compound; space group; experimental value; theory; result
C1 N3 Nb4; R-3m; -; DFT-r2SCAN; compression modulus 290 GPa
AlB2-type titanium diboride; P6/mmm; volume 8.55 Å³/atom (diffraction); DFT-r2SCAN; cell volume per atom 9 Å^3/atom
O8 Rb2 Si3 Zn1; P1; -; DFT-r2SCAN; "formation energy relative to the convex hull 3 meV/atom; cohesive energy Ec 5.51 eV per atom; mass per unit volume 3.49 g/cm3"
C14H16B2FeO4; C2/m; -; r2SCAN + spin-orbit coupling; "magnitude of the valence-band spin splitting 0.00 meV; linear spin-splitting coefficient for holes 0.00 eV Å; magnitude of the conduction-band spin splitting 0.00 meV; conduction-band spin-splitting coefficient α 0.00 eV Å"